Calculated properties

Compound  Symmetry  Case  Method  Computed energy gap [eV]  measured
Sr2Sb2O7  C2/m  -  HSE  4.19  Sr2Sb2O7 (Imma): optical gap = 4.3 eV (from a Tauc plot, at an unstated temperature, by diffuse reflectance, on a powder)
Cr₂F₉O₃ScW₂  R32, rhombohedral  -  r2SCAN+U  3.10  -
ordered In₀.₅Ga₀.₅N  Cmmm, orthorhombic  -  HSE  0.00  In0.5Ga0.5N (alloy, wurtzite, P63mc): band gap = 1.75 eV (film, 295 K, optical absorption)
Cu₁₆MnMo₇O₃₂  P1, triclinic  -  HSE  0.46  -
RbInIBr  P4/mmm  -  r2SCAN+rVV10  1.85  -
SeZr  P4/nmm, tetragonal  on the lattice of ZrS  HSE  0.00  -
B1 NdP  -  -  HSEsol  0.00  -
ScAlN2  P4/mmm  +1.2% biaxial strain in the (001) plane  HSE  1.86  -
Cl₆Cs₂Nb  I4/mmm, tetragonal  -  HSE  1.63  -
K2HOCl  P21/m  -1% uniaxial strain along [001]  SCAN+rVV10  4.37  -
O₄WZr  P1̄, triclinic  -  r2SCAN+rVV10  0.77  -
YNi3ZnAl  P2/m  -  r²SCAN  0.00  -
CN₃Nb₃W (112̄0) surface  P3m1, trigonal  4.4 Å film  HSE12s  0.00  -
AgTe₈V₄  R3̄m, rhombohedral  -  HSE  0.00  -
TiW2Al5  P4/mmm  +0.5% uniaxial strain along [110]  PBEsol+DMFT  0.00  -
La₄PdSSe₂  P2/m, monoclinic  -  HSE  0.00  -
Cl₆CuInK₂  Fm3̄m, cubic  -  HSE  1.26  -
O₃Ti₂  Immm, orthorhombic  -  HSE  1.52  O3Ti2 (corundum, R-3c): band gap = 0.2 eV (298 K)
Cl₄GaHg  P1̄, triclinic  -  HSE06+D3  3.95  -
Ag2SnSe3  Cmc21  -4.5% biaxial strain in the (001) plane  WC  0.00  unstrained Ag2SnSe3 (phase not stated): band gap = 0.81 eV (293 K, photoelectric gap, photoconductivity)
Ag₆Cl₁₂Ti  R3̄, rhombohedral  -  HSE  0.00  -
KY2AuTe4  Cmcm  -  r2SCAN+rVV10  0.93  -
δ1-MoN  -  -  MGGAC  0.00  MoN (hexagonal, ordered, P63mc): band gap = 0 eV (a metal, no gap)
HInS  C2/m, monoclinic  -  HSE  2.55  -
Hf2ZrNb  P4/mmm  -  r²SCAN  0.00  -
NaRhSe₂  R3̄m, rhombohedral  -  PBEsol+DMFT  1.01  -
AgAsO₆Pt  P3̄1c, trigonal  -  HSE  0.59  -
BaGa₃Li₂  Cmcm, orthorhombic  -  r²SCAN  0.00  -
CN₂Nb₂Ti  P3̄m1, trigonal  -  PBEsol+DMFT  0.00  -
ordered Ba₀.₅Sr₀.₅Cl₂  R3̄m, rhombohedral  -  r2SCAN+rVV10  5.83  -
S₂Te₂VW  P6̄m2, hexagonal  -  DFT-LDA  0.00  -
ordered AlP₀.₃₇₅As₀.₅Sb₀.₁₂₅  Pm, monoclinic  -  GW (G₀W₀@r2SCAN)  1.63  -